Calculated properties

Formula	Space group	System	Functional	Result	expt.
Cd4S3Se	Pmm2, orthorhombic	-	r2SCAN	minimum optical phonon frequency ω_min at the Γ point (imaginary modes negative) 41.07 cm^-1; ε∞ (isotropic average) 5.758	-
Bi15Po2O16Cl15	P4mm, tetragonal	-	r2SCAN+rVV10	total magnetic moment per atom 0.00 μB per atom	-
La4Ti3O12	P21/c, monoclinic	-	HSE06	calculated Eg 4.42 eV	La4Ti3O12 (R-3): band gap = 3.9 eV (powder, diffuse reflectance)
VWFe2	P4/mmm	-	r2SCAN	average vanadium spin moment with its induced spin polarisation included 1.33 μB; average iron spin moment with its induced spin polarisation included 2.25 μB	-
LiVMoF6	P-31c	-	r2SCAN+U	ΔEf -2.97 eV atom⁻¹	-
C9H15F3O3	P63, hexagonal	-	r2SCAN+rVV10	splitting of the top two valence bands 0.00 eV	-
(001) LaScGe surface	I4/mmm, tetragonal	La termination above Ge	r2SCAN	displacement of surface lanthanum atoms away from the middle of the slab -0.12 Å	-
CsPdI2Br6	C2, monoclinic	-	r2SCAN+rVV10	hole effective mass at 4° from the a axis 4.1 m_0; mh at 4° to the (001) plane normal 14 m_0; effective mass of holes in the b direction 23 m_0	-